Calculated properties

According to r2SCAN+rVV10, C18H24CuN2O12 (space group P-1) has a stiffness matrix element C45 of 7.1 GPa, a stiffness matrix element C46 of -1.7 GPa and a stiffness matrix element C56 of -3.0 GPa.
At the r2SCAN level, K2B2Se3O10 (space group Pnma) shows a calculated direct band gap of 4.62 eV.
According to r2SCAN, Cr4InMnSe8 (space group F-43m) has a main component Vzz of the EFG tensor at Mn of 0.00 ×10²¹ V/m², a main component Vzz of the EFG tensor at In of 0.00 ×10²¹ V/m², a main component Vzz of the EFG tensor at Cr of -0.94 ×10²¹ V/m², an EFG asymmetry (Cr) of 0.00, a magnitude of the Cr quadrupole coupling constant of 3.40 MHz and a highest nuclear quadrupole resonance frequency of chromium of 1.70 MHz.
At the HSE06 level, CuCo2(AsO4)2 (space group P-1) shows a maximum absolute site-projected moment within Co spheres of 2.59 μ_B and a maximum absolute site-projected moment within Cu spheres of 0.75 μ_B.
According to r2SCAN, ordered Mg0.125Zn0.875O (space group P3m1) has a modulus of rigidity (G) of 43 GPa and a modulus of elasticity of 117 GPa.
According to r2SCAN, Al2PAs (space group Pmn21) has a min. optical phonon freq. at Γ (imag. as negative) of 97.82 cm-1, an orientation-averaged phonon thermal conductivity at 300 K of 47.61 W/mK and a mean phonon thermal conductivity κph at 300 K, excluding phonon-isotope scattering of 47.61 W/mK.
At the r2SCAN level, V5Mo4Mn (space group P4/mmm) shows a normalized volume derivative of the magnetic moment, (V/M)(dM/dV) of 3.23 and a K of 187 GPa.
According to r2SCAN+rVV10, NiKC13NF4 (space group P1) (remark: the magnetic order is undecided) has a total magnetic moment per atom of 0.11 μB/atom.
According to r2SCAN+rVV10, a film of Ta2AlC(0001) [P6_3/mmc] on Ag2ZnSnS4(103) [I-42m] has a shortest film–substrate distance of 2.41 Å and an interfacial dipole energy of -0.54 eV.
At the HSE06 level, C on P's site in InAl3P4 (space group P-43m) shows an acceptor ionization energy (0/−) of 0.14 eV and a (0/−) charge transition level below the CBM of 2.27 eV.
At the SCAN+rVV10 level, Zn5Cd (space group Cmmm) shows an electronic density of states near the Fermi level (within about 0.2 eV) of 0.292 states/eV per atom.
At the r2SCAN level, a neutral Si vacancy in Rh3Si4 (space group Pnma) (site 4c at 0.45 0.25 0.98, Si-rich) shows a formation energy before relaxation of 2.18 eV and a variation of the total magnetic moment of 0.0 μ_B.
According to r2SCAN with HSE06 band edges, an O_{i} center in monoclinic WZnO4 (remark: further charges may be stable) has a no-phonon line energy for hole trapping by the defect in charge state -2 of 2.94 eV, a reorganisation energy λ for hole capture by a centre of charge -2 of 1.19 eV, an average vibrational quantum for hole capture by a center of charge -2 of 48 meV, a lower limit of the Huang-Rhys parameter for hole capture at q = -2 of 24.9, a classical nonradiative hole-trapping barrier (defect charge -2 before capture) of 0.65 eV and a luminescence peak if a centre of charge -2 captures a hole radiatively of 1.76 eV.
According to r2SCAN, ordered YHf0.5Zr0.5N2 (space group P2/m) has a stiffness matrix element C46 of 15.0 GPa.
According to r2SCAN, ZnBeSi2As4 (space group I-4) has a K0 of 80 GPa.
According to r2SCAN+rVV10, Bi2SnMg (space group I-42d) has a centre of gravity of the occupied Bi 6p states with respect to the Fermi energy of -2.14 eV.
According to r2SCAN+U, Mn2LiP3O10 (space group P2_1/m) has a main component Vzz of the EFG tensor at Li of 0.29 ×10²¹ V/m², an EFG asymmetry (Li) of 0.58, a magnitude of the Li quadrupole coupling constant of 0.277 MHz, a highest nuclear quadrupole resonance frequency of lithium of 0.146 MHz, a main component Vzz of the EFG tensor at Mn of 2.30 ×10²¹ V/m² and an EFG asymmetry (Mn) of 0.64.
At the r2SCAN level, K2NaLiS2 (space group Ibam) shows a distance to the convex hull of 16 meV atom⁻¹, a crystal binding energy relative to isolated atoms of 3.06 eV per atom and a density of 2.01 g/cm³.
According to r2SCAN with spin–orbit coupling, Zn2Cu3Ca4P5 (space group P6_3/mmc) (remark: The undoped crystal's own electrons and holes change the coefficient by 10 μV/K or more up to 10¹⁹ per cm³ at 300 K, up to 10¹⁹ at 600 K and up to 10²⁰ at 900 K, and the second set's often at heavier doping and lower temperature too. Those values hang on the gap, and on giving electrons and holes the same relaxation time. r2SCAN usually makes a gap too narrow. HSE06 gives these bands a gap of 0.59 eV) has a Seebeck coefficient at zero doping and T = 300 K of 104 uV/K, a Seebeck coefficient at zero doping and T = 600 K of 66 uV/K and a Seebeck coefficient at zero doping and T = 900 K of 49 uV/K.
At the PBEsol level, ZnRhCoB (space group P2_1) shows a calculated band gap of 0.00 eV.
According to r2SCAN+U, Na2UO5B (space group Cmcm) has a volume of 12.8 A^3/atom.
At the r2SCAN level, a Ga2Hf3Sb(010) slab (space group Pbcm) (terminated by Hf over Sb) shows a work function Φ of 3.64 eV.
At the r2SCAN level, ThInNS2 (space group P4/nmm) shows a ΔEf of -1.49 eV per atom.
As measured, ZnS (F-43m) has a volume of 20.51 Å³/atom (diffraction). According to mBEEF, zinc blende ZnS has a volume of 20.0 A^3/atom.
According to r2SCAN, SnIn3Au4 (space group Pmm2) has a volume of 21.2 A^3/atom.
At the r2SCAN level, V15Sn4BiO48 (space group P1) shows a total magnetic moment per atom of 0.00 μB/atom.
At the r2SCAN level, Mg4Rh2Ag3 (space group P-3m1) (remark: metallic, and in good metals electrons carry most of the heat) shows a bulk modulus divided by modulus of rigidity of 2.42, a longitudinal wave velocity of 4.60 km/s, a sound velocity vT (shear mode) of 2.37 km/s, an average sound velocity of 2.66 km/s, a ΘD of 312 K and a minimum lattice thermal conductivity of 0.81 W/mK.
Experimentally, CsN3 (I4/mcm) has a bulk modulus of 18 GPa. At the r2SCAN level, tetragonal CsN3 (space group I4/mcm) shows a first-order pressure coefficient of the electronic gap of -61.7 meV/GPa, a calculated volumetric deformation potential of the energy gap of 1.11 eV, a calculated V(∂Eg^dir/∂V) of 1.11 eV and a K of 18.0 GPa.
At the r2SCAN+U level, a TiCr2La2BaO9(110) slab (space group Cmmm) (terminated by a half layer of BaO over CrO2, from the bulk band edges) shows a surface electron affinity of 1.15 eV.
According to r2SCAN with HSE06 band edges, Sb on Sn's site in stannite Cu2CdSnS4 (space group I-42m) has a PL FWHM (300 K, hole capture, initial charge 0) of 0.26 eV.
According to PBEsol, AuScTe2 (space group R3m) (remark: without LO-TO splitting) has an ω_max(Γ) of 241 cm-1.
At the r2SCAN level, Np3BiNa4S8 (space group R-3m) shows a distance to the convex hull of 4 meV atom⁻¹, a crystal binding energy relative to isolated atoms of 4.38 eV per atom, a density of 5.46 g/cm³ and an E_form (SOC) of -1.611 eV per atom.